Calculated properties

Calculations on the (010) surface of C12H10N2O4SZn (C2/c) (ending in 2 O over S, 2 O, half a plane of H, Zn, C2H2, C2N2 and C4H2, from the bulk band edges) with HSE06 hybrid DFT yield a VBM depth below vacuum of 9.14 eV.

Experimentally, EuFe2As2 (Fmmm) has a saturation moment per atom of 1.4 μB (in a saturating field, along c, 2 K, SQUID magnetometry). With r2SCAN meta-GGA, we obtain for europium iron arsenide (EuFe2As2) (I4/mmm) a net spin moment of 0.00 Bohr magnetons per atom.

Calculations on AgCuPd8 (P4/m) with MACE-MPA-0 (machine-learned potential) yield a C44 of 74.11 GPa, a νH of 0.345, a vL (polycrystal) of 4.273 km/s, a transverse wave speed cT in a polycrystalline solid of 2.078 km/s and a Debye temperature from elastic constants of 279.2 K.

Calculations on a film of Ta (100) on Cu (100), coincidence cell 3 with r2SCAN+rVV10 yield a work of separation of 3.45 J/m², a closest atomic contact across the interface of 2.50 angstrom and a work function difference (Ta minus Cu) of -0.799 eV.

Calculations on Ag3RhBr2F6 (C2/m) with r2SCAN meta-GGA yield a Curie temperature TC of 37 K, a MFA critical temperature Tc of 51 K, a Weiss temperature θW of 51 K and a magnon energy bandwidth of 27 meV.

With r2SCAN+U, we obtain for CuPdO3 (P-1) an average copper spin moment with its induced spin polarisation included of 1 μB.

With r2SCAN+rVV10, we obtain for BaHfSe3 (C2/c) an energy above the convex hull of 44 meV per atom, a cohesive energy per atom of 5.30 eV/atom, a density of 6.50 g/cm3 and a formation energy with SOC of -1.898 eV/atom.

With r2SCAN meta-GGA, we obtain for the (11-20) surface of Lu2In2Te3Se (R3m) a surface energy γ of 0.50 J/m².

Calculations on La2BaO2 (I4/mmm) (same cell size and shape as BaY2O2) with BLYP yield a min. optical phonon freq. at Γ (imag. as negative) of 31.22 cm⁻¹.

Calculations on ordered ScPtIn0.5Al1.5 (Cm) with r2SCAN meta-GGA yield a bulk modulus K of 120 GPa.

With DFT (PBEsol), we obtain for half-Heusler titanium nickel tin a C33 of 246 GPa, a C44 of 71.0 GPa and a C66 of 71.0 GPa.

With r2SCAN + spin-orbit coupling, we obtain for electrons as charge carriers in lithium peroxide (Li2O2) (Immm) a maximum S²σ/τ at 300 K of 23 ×10¹⁰ W/(m K² s), a maximum S²σ/τ at 600 K of 60 ×10¹⁰ W/(m K² s) and a maximum S²σ/τ at 900 K of 97 ×10¹⁰ W/(m K² s).

With PET-OMat-S (machine-learned potential), we obtain for NiMnSrGe2 (F222) (F222 site ordering) a bulk modulus K of 43 GPa.

Calculations on Np2SrN4 (I41/amd) with r2SCAN meta-GGA yield a hole effective mass mh* in the (001) plane of 3.0 m_0 and a hole effective mass along c of 2.6 m_0.

With r2SCAN+rVV10 with HSE06 band edges, we obtain for oxygen at the tellurium position (O_Te) in indium monotelluride (InTe) (R3m) (3a site (0, 0, 0.28), most favorable growth conditions for the defect) a formation energy at the VBM for charge state 0 of 1.20 eV, a formation energy at the VBM for charge state -1 of 2.37 eV and a formation energy at the VBM for charge state -2 of 3.37 eV.

Calculations on Hf2Pt2In (P4/mbm) with r2SCAN meta-GGA yield an absorption cross section per unit volume of a small sphere in water from 400 to 700 nm of 15 μm²/μm³ and an absorption cross section per unit volume of a small sphere in water from 700 to 1350 nm of 4.0 μm²/μm³.